| Formula | Symmetry | Method | Result | measured |
|---|---|---|---|---|
| LaBiO4 | C2/c | GW (G0W0@r2SCAN) | calculated E_g^dir 2.71 eV; QP weight at the VBM 0.72; quasiparticle weight at the conduction band minimum 0.78; calculated E_g^SOC 2.66 eV; calculated E_g^dir (with SOC) 2.74 eV | - |
| Cs2Cu3IrF12 | R-3m | HSE06 | calculated E_g^dir 2.20 eV | - |
| Sc2GaO4 | Pc | r2SCAN | calculated E_g^dir 3.16 eV | - |
| CsLiZn2H6 | C2/c | HSE06 | calculated E_g^dir 4.92 eV; calculated E_g^SOC 4.60 eV | - |
| TlCrO4F | C2/m | HSE06 | calculated E_g^dir 3.37 eV; calculated E_g^SOC 3.21 eV; calculated E_g^dir (with SOC) 3.38 eV | - |
| Li4Sn3S8 | R-3m | HSE06 | calculated E_g^dir 1.98 eV; calculated E_g^SOC 1.91 eV; calculated E_g^dir (with SOC) 1.97 eV | - |
| Cs3NpO4(OH)2·3H2O | C2/c | r2SCAN | calculated E_g^dir 1.93 eV; calculated E_g^SOC 1.56 eV | - |
| AgPSe4 | C2/c | HSE06 | calculated E_g^dir 1.15 eV; calculated E_g^SOC 1.15 eV | - |
| C7H10F6O4 | C2/c | HSE06 | calculated E_g^dir 8.12 eV; calculated E_g^SOC 8.12 eV | - |
| Sr2SnS5 | P21212 | HSE06 | calculated E_g^dir 2.27 eV; calculated E_g^SOC 2.27 eV; calculated E_g^dir (with SOC) 2.27 eV | Sr2SnS5 (monoclinic): band gap 2.38 eV |
| CdMn2TiO6 | R3 | HSE06 | calculated E_g^dir 2.08 eV | - |
| LiTc2Br8 | P1 | HSE06 | calculated E_g^dir 1.22 eV | - |
| BaCuSF | P4/nmm | HSE06 | calculated E_g^dir 2.76 eV; calculated E_g^SOC 2.74 eV | band gap 3.2 eV (298 K, bulk sample, undoped), band gap 3.2 eV (optical measurement) |
| LiGeBO3 | P63 | HSE06 | calculated E_g^dir 5.05 eV; calculated E_g^SOC 5.02 eV; crystallographic density D_x 2.64 g/cm^3; formation energy ΔE_cp relative to the most competing phases 57 meV per atom | - |
| Li2UNpN4 | I-4m2 | r2SCAN | calculated E_g^dir 0.66 eV; calculated E_g^SOC 0.27 eV | - |
| CsKPbF6 | P312 | HSE06 | calculated E_g^dir 5.87 eV; calculated E_g^SOC 5.82 eV; calculated E_g^dir (with SOC) 5.84 eV | - |